Calculated properties

In the lab, unstrained SiC (3-layer polytype, F-43m) shows a highest zone-centre phonon of 795 cm⁻¹ (Raman). DFT (r2SCAN) predicts that 33R-SiC (biaxially strained by +3% in the (0001) plane, cell otherwise fixed) (remark: without LO-TO splitting) has a highest optical phonon frequency at Γ of 932 cm-1.
DFT (PBEsol) predicts that Ag2PbCl4 [C2/m, monoclinic] (remark: without LO-TO splitting) has a highest optical phonon frequency at Γ of 231 cm-1.
DFT (r2SCAN) gives SrSbF5 [P2_1/c, monoclinic] (remark: without LO-TO splitting) a highest optical phonon frequency at Γ of 587 cm-1.
DFT (r2SCAN) predicts that Hf3N4 [Fd-3m] (remark: without LO-TO splitting) has a highest optical phonon frequency at Γ of 818 cm-1.